DFT results

At the HSE06 level, Ba1 Cs2 O7 V2 (No. 166) shows a computed minimum direct band gap of 5.17 eV and a computed electronic band gap Eg with SOC included of 5.09 eV.

According to HSE06, a random alloy of Cu0.5Ag0.5InTe2 (I-42d) has a computed electronic band gap Eg with SOC included of 0.82 eV and a computed bowing parameter b of the energy gap of 0.05 eV.

According to r2SCAN+U, Ruddlesden–Popper Sr2LaMn2O7 has a minimum manganese–oxygen bond distance d_min of 1.90 angstrom, a minimum strontium–oxygen bond distance d_min of 2.47 angstrom and a minimum lanthanum–oxygen bond distance d_min of 2.67 angstrom.

According to r2SCAN+U, Li5 Mo1 O5 (No. 12) has a mean Bader basin volume V_Bader of Li of 3.1 Å3, a mean Bader basin volume V_Bader of Mo of 9.2 Å3 and a mean Bader basin volume V_Bader of O of 15.9 Å3.

According to r2SCAN, B12 U1 (No. 225) has a mean Bader basin volume V_Bader of U of 16.0 Å3 and a mean Bader basin volume V_Bader of B of 7.3 Å3.

According to r2SCAN+rVV10, Sn-119 Mossbauer data on cubic vacancy-ordered double perovskite Rb2SnI6 has an isomer shift at Sn nuclei (CaSnO3 or SnO2 standard) of 1.43 mm/s and a quadrupole splitting (QS) at the Sn site of 0.00 mm/s.

At the HISS level, 1T-PtS2 shows a computed energy band gap of 1.7 eV. When it is measured, the band gap is 0.95 eV (layer-type structure).

According to r2SCAN, Ni1 Pd5 Zn4 (No. 123) has a max. atomic-sphere spin moment ms of 0.91 μ_B.

According to r2SCAN, Hf2Ni3Zn (P4mm) has a G of 57.4 GPa, a Young's modulus of 154 GPa, a Poisson's ratio ν of 0.34, a density ρ of 11.4 g cm⁻³, a bulk modulus of elasticity of 158 GPa and a universal elastic anisotropy index of 1.1.

According to revTPSS, beta-brass (CuZn) has a formation energy per atom of -0.1 eV per atom. In the lab, it shows a formation enthalpy of -23.9 kJ/mol.

According to PET-MAD-S 1.6+D3(BJ) (machine-learned potential), Bi2 O4 Sr1 (No. 12) (-2% uniaxial strain along [001]) has a lowest ω_opt(Γ) (< 0 if imaginary) of 35.64 cm^-1.

According to r2SCAN, SnBi2Se2Te2 (I-4m2) has a density ρ of 7.080 g cm⁻³, a mean nearest-neighbour distance of 2.998 angstrom, a lattice constant a of 6.160 angstrom, a lattice constant c of 11.74 angstrom and a ⟨dNN⟩ (Bi site, 6-fold coordination) of 3.069 angstrom.